First-principles data

- Li-Ir-In compound LiIrIn2 in Fm-3m: LDA volume per atom 16 Å³ per atom [experimental value: volume = 16.88 Å³/atom (diffraction)]
- PrO(NO3) in Aem2: r2SCAN+rVV10 volume per atom 13 Å³ per atom
- Ta-Ni-Co-Cu compound TaNiCo2Cu2 in Imm2: optB88-vdW volume per atom 12 Å³ per atom
- gadolinium copper tin telluride (GdCuSnTe3) in Cmcm: r2SCAN+rVV10 volume per atom 28 Å³ per atom
- Ca4Cd4SiGe3 in I4mm: HSE06 volume per atom 24 Å³ per atom
- manganese indium chloride (Mn3In2Cl8) in R-3m: r2SCAN+rVV10 volume per atom 27 Å³ per atom
- rutile-type ZrO2: N12 volume per atom 13 Å³ per atom [experimental value: ZrO2 (P21/c): volume = 11.70 Å³/atom (diffraction)]
- RbHgZnF6 in C2/m: r²SCAN volume per atom 17 Å³ per atom
- BaCuB2O5 in C2: PBE+D3 volume per atom 13 Å³ per atom [experimental value: volume = 13.04 Å³/atom (diffraction)]
- strontium iridium germanide (SrIrGe3) in I4mm, under uniaxial strain of +1.5% in the [110] direction: MACE-MPA-0 (machine-learned potential) volume per atom 21 Å³ per atom
- MgBiSbF8 in Cm: rVV10 volume per atom 14 Å³ per atom
- iron silicide (Fe11Si5) in Pm-3m: r²SCAN volume per atom 11 Å³ per atom
- AgF2 in Pbcn: r2SCAN+rVV10 volume per atom 13 Å³ per atom [experimental value: AgF2 (Pbca): volume = 13.80 Å³/atom (diffraction)]
- NiGeSbO6 in P-31c: r2SCAN+U volume per atom 11 Å³ per atom
- MgFe2Cr3O8 in R3m: r2SCAN+U volume per atom 11 Å³ per atom
- Co5Al2GeB2 in P4/mbm: r²SCAN volume per atom 10 Å³ per atom
- cesium zirconium iodide (Cs2ZrI6) in Fm-3m: MS-B86bl volume per atom 54 Å³ per atom
- CuInSn2SiN4 in P21/c: r2SCAN+rVV10 volume per atom 15 Å³ per atom
- indium aluminum antimonide (InAlSb2) in P-4m2: r2SCAN+rVV10 volume per atom 32 Å³ per atom
- Na-Ag-Bi compound Na3Ag3Bi2 in R-3m: r2SCAN+rVV10 volume per atom 26 Å³ per atom
- strontium zirconium antimonide (SrZrSb) in P4/nmm: r2SCAN+rVV10 volume per atom 29 Å³ per atom
- La3CuSiSe7 in P63: r2SCAN+rVV10 volume per atom 25 Å³ per atom
- titanium aluminum carbide (Ti8Al24C) in R3m, treated as non-magnetic: r²SCAN volume per atom 15 Å³ per atom
- RuCo3GeSi3 in R3, -2% biaxial strain parallel to (0001): GGA-PBEsol volume per atom 11 Å³ per atom